Simulation summary

When Ga₂Ge₂O₇ [C2/m, monoclinic] is calculated with DFT-HSE06, the computed E_gap is 4.47 eV.

We ran r2SCAN+rVV10 on AlGeTe₃ [Cmc2₁, orthorhombic] and found that its V_zz at the Al nucleus is -1.07 ×10²¹ V/m², its aluminum electric field gradient (EFG) asymmetry parameter is 0.24, its unsigned quadrupole coupling constant (QCC) of Al is 3.81 MHz, its Al NQR frequency ν_NQR (highest line) is 1.13 MHz, its V_zz at the Ge nucleus is -1.13 ×10²¹ V/m² and its germanium electric field gradient (EFG) asymmetry parameter is 0.70.

We ran r2SCAN+U shifted to the HSE06 gap on VSiO(PO4)2 [P4/ncc] and found that its direct-transition absorption onset at α = 1 × 10⁴ cm⁻¹ is 5.55 eV, its computed absorption onset energy minus bandgap is 1.26 eV, its direct-transition absorption onset at α = 10 × 10⁴ cm⁻¹ is 6.51 eV, its direct absorption coefficient at 589 nm is 0.00 per μm and its photovoltaic efficiency limit of a 0.5 μm film from direct optical transitions is 0.0 %.

When ordered IrAsTe₀.₇₅Se₀.₂₅ [R3, rhombohedral] is calculated with LAK (remark: doubtful: it includes the strain energy of another functional's geometry), the formation energy per atom is -0.45 eV per atom.

When AuTiF₆ [P1̄, triclinic] is calculated with r2SCAN+U+rVV10 and HSE06, the highest polar longitudinal optical phonon frequency is 761 cm^-1.

When LuBiH₂O₂S₂ [Pm, monoclinic] is calculated with MACE-MPA-0 (machine-learned potential), the formation energy per atom is -1.53 eV per atom.

We ran DFT-r2SCAN on Bi₂ZnF₁₁ [Ibam, orthorhombic] and found that its Re ε_r at 633 nm wavelength is 2.3 and its imaginary dielectric function ε_2(633 nm) is 0.08.

When Sr₄BiAsO [I4mm, tetragonal] is calculated with r2SCAN+rVV10 and r2SCAN, the dimensionless Fröhlich coupling strength for electrons is 1.07, the stabilisation energy of the electron polaron is 26 meV, the effective mass of the electron polaron is 0.32 m_0, the valence-band Fröhlich constant is 1.54 and the hole polaron stabilization energy is 37 meV.

When VOF₂ [Imm2, orthorhombic] (↑↑ spin arrangement) is calculated with B3LYP, the largest local spin magnetic moment μ_spin is 1.064 μB.

We ran r2SCAN shifted to the HSE06 gap+SOC on Ag2BiAlS4 [Pmn21] and found that its long-wavelength refractive index is 2.68, its high-frequency relative permittivity is 7.16, its refractive index n (λ = 589 nm) is 3.36, its optical anisotropy Δn in the long-wavelength limit is 0.381, its birefringence (λ = 589 nm) is 1.074 and its direct-transition absorption onset at α = 1 × 10⁴ cm⁻¹ is 1.99 eV.

When ordered InSe₀.₇₅S₀.₂₅ [R3m, rhombohedral] (ε = +1% along [112̄0], all other strain components zero) is calculated with HSE06+D3(BJ), the lowest zone-center optical phonon frequency (negative if imaginary) is 22.35 cm^-1.

We ran r2SCAN+U on Ac2NiNpO8 [P-1] and found that its formation energy per atom is -2.80 eV per atom.

We ran DFT-r2SCAN on ordered AgAlTe₁.₅Se₀.₅ [C2, monoclinic] and found that its rms displacement of Te along one axis at 0 K is 4.2 pm and its rms displacement of Te along one axis at 300 K is 12.2 pm.

When TaNb8 [I4/mmm] is calculated with DFT-r2SCAN, the imaginary dielectric function ε_2 (interband only) at 3 eV is 19 and the imaginary dielectric function ε_2 (interband only) at 5 eV is 23.

When BaPt₂Si [P6₃/mmc, hexagonal] is calculated with DFT (LDA), the average DOS within approximately ±0.2 eV of the Fermi level is 0.498 states/eV per atom.

We ran DFT-r2SCAN on GaAl₂In₃P₃Sb₃ [Pmm2, orthorhombic] and found that its average volume per atom is 27.1 Å^3/atom.

We ran DFT-r2SCAN on FeRu₅ [Amm2, orthorhombic] and found that its largest sphere-integrated spin magnetic moment is 2.80 μB.

When C₇H₅NO₅Sr [P1̄, triclinic] is calculated with r2SCAN+rVV10, the bulk/shear modulus ratio is 2.49, the longitudinal elastic wave velocity (v_l) is 4.99 km/s, the S-wave velocity V_S is 2.55 km/s, the mean sound velocity v_m is 2.86 km/s, the Debye temperature T_D is 397 K and the minimum lattice thermal conductivity κ_min is 1.2 W/(m K).

When CoAu₂AgIn [P3m1, trigonal] is calculated with DFT-r2SCAN, the length of lattice vector a is 4.437 Å, the lattice constant c is 5.543 Å, the mass density is 11.87 g/cm3 and the nearest-neighbor distance averaged over all atoms is 2.669 Å.

When Cu₂HgSiSSe₃ [Cm, monoclinic] is calculated with LC-ωPBE (remark: doubtful: the result may have an error that comes from the set-up or the analysis), the strong optical absorption onset E_onset at 10 μm⁻¹ is 5.744 eV.

When Cu on the Zr site in Cu₂ZrTe₃ [C2/m, monoclinic] (at the defect's most favorable μ limit) is calculated with r2SCAN+rVV10 with HSE06 band edges (remark: further charges may be stable), the defect formation energy at mid-gap is 1.08 eV.

When Pd₂P [Pnma, orthorhombic] is calculated with DFT-r2SCAN, the width of the energy range where the principal components of Re ε differ in sign is 0.00 eV and the ⟨ε_2^inter⟩ (800–2500 nm) is 34.

We ran r2SCAN+SOC on C₂₂H₃₂Na₂O₁₆ [P1̄, triclinic] and found that its spin-orbit-induced spin splitting in the valence band is 0.00 meV, its VB spin-splitting coefficient α is 0.00 eV Å, its spin splitting of the conduction band is 0.00 meV and its spin-splitting strength α in the conduction band is 0.00 eV Å.

When Mn₂CrTi₃(PO₄)₆ [R3, rhombohedral] is calculated with r2SCAN+U, the formation energy per atom is -2.70 eV per atom.

We ran DFT (LDA) on TiCoGe [P6₃mc, hexagonal] and found that its average volume per atom is 13.3 Å^3/atom.

When Ba₂Mg₆ZnAl [R3̄m, rhombohedral] is calculated with DFT-r2SCAN, the plasma energy ħω_p is 2.42 eV, the rms electron group velocity at E_F is 3.88 ×10⁵ m/s, the product of electrical resistivity ρ and carrier mean free path λ is 35.0 ×10⁻¹⁶ Ω m², the min. plasma freq. is 1.94 eV, the ω_p,max is 2.62 eV and the electrical resistivity times electron mean free path (ρ·λ) for transport along the best axis is 29.7 ×10⁻¹⁶ Ω m².

We ran DFT-r2SCAN on the (1 3 1) surface of CeIrZn₂ [Cmcm, orthorhombic] and found that its vacuum work function is 3.35 eV.

We ran DFT-r2SCAN on Sc₂CoCuIn₄ [Amm2, orthorhombic] and found that its elastic stiffness constant C11 is 116 GPa, its elastic stiffness constant C12 is 97.7 GPa, its elastic stiffness constant C13 is 46.9 GPa, its elastic stiffness constant C22 is 126 GPa, its elastic stiffness constant C23 is 51.8 GPa and its elastic stiffness constant C33 is 134 GPa.

We ran HSEsol+SOC on Ge₃Sn₁₁ [R3m, rhombohedral] and found that its computed E_gap is 0.00 eV.

When perovskite EuTiO₃ [Pm3̄m, cubic] is calculated with DFT-r2SCAN, the modulus of rigidity (G) is 114 GPa, the E-modulus is 287 GPa, the lateral contraction ratio ν is 0.26, the mass density is 6.94 g/cm3, the B is 196 GPa and the universal anisotropy index A^U is 0.04. Experiment gives it a Young's modulus of 280 GPa (from the resonant ultrasound elastic moduli of Li et al.), a density of 6.952 g/cm³ (perovskite type, X-ray cell volume) and a bulk modulus of 180.9 GPa (cubic perovskite, powder, 300 K, high-pressure x-ray diffraction).

When Ca₂GaGe₃ [Fmmm, orthorhombic] is calculated with DFT-r2SCAN, the ⟨V_Bader⟩(Ca) is 14.9 Å^3, the ⟨V_Bader⟩(Ga) is 23.6 Å^3 and the ⟨V_Bader⟩(Ge) is 28.0 Å^3.

When MnFe₃(PO₄)₄ [Pmn2₁, orthorhombic] is calculated with r2SCAN+U, the effective density of states for holes at T = 300 K is 1.5e+20 per cm³, the spacing between the uppermost valence band and the next one of like spin is 0.00 eV and the magnitude of the VBM offset between spin channels is 0.16 eV.